DFT results

Task: estimate the DFT (PBEsol) result for ZrMoSi2 (No. 166).
Answer: ΔHf -0.30 eV/atom

Q: What does PET-MAD-S 1.6 (machine-learned potential) give for β-pyrochlore CsW2O6?
A: The cell volume per atom is 15.3 Å^3/atom.

Q: What does DFT (PBE) give for ZnGeN2 (R-3m)?
A: The frequency of the lowest Γ-point optical mode (negative values denote imaginary frequencies) is 96.05 cm^-1.

Task: estimate the r²SCAN+U result for NiMn2Cl6 (No. 58).
Answer: net spin moment 0.00 μB/atom

Task: estimate the r²SCAN+rVV10 result for CsSn2I6 (Fd-3m).
Answer: density 3.82 g/cm³, energy relative to competing phases 167 meV atom⁻¹, cohesive energy of the solid 2.46 eV/atom and Fermi-level density of states 0.66 per eV per atom

Q: What does PET-OMat-S (machine-learned potential) give for MoW2 (P-3m1)?
A: The cell volume per atom is 16.0 Å^3/atom.

Q: What does DFT (PBEsol) give for antifluorite sodium oxide (-3% uniaxial strain along [001], other dimensions held)?
A: The computed Eg is 2.04 eV.

Q: What does DFT (PBE) give for titanium monoboride (No. 62)?
A: The density is 4.57 g/cm³, the energy relative to competing phases is -18 meV atom⁻¹, the cohesive energy of the solid is 6.61 eV/atom and the Fermi-level density of states is 0.50 per eV per atom.
Experiment gives it a density of 4.56 g/cm³ (orthorhombic, theoretical (X-ray) density) and a cohesive energy of 279 kcal/mol (298 K).

Q: What does GFN1-xTB (tight binding) give for white tin (tin)?
A: The frequency of the lowest Γ-point optical mode (negative values denote imaginary frequencies) is -55.58 cm^-1.

Q: What does DFT (PBEsol) give for CaCu5-type YCu5 (No. 191)?
A: The unit-cell parameter a is 4.965 angstrom, the unit-cell parameter c is 4.013 angstrom, the density is 7.883 g/cm³ and the nearest-neighbor distance averaged over all atoms is 2.533 angstrom.
Measurements on YCu5 (P6/mmm) find a = 5.005, c = 4.097 Å (diffraction).

Q: What does r2SCAN meta-GGA give for NaCuTeF (No. 129)?
A: The net spin moment is 0.00 μB/atom.

Task: estimate the r²SCAN, of the electrons alone, at long wavelengths result for CoScO3 (R3c).
Answer: refractive index (RI) 2.824 and n_max − n_min 0.013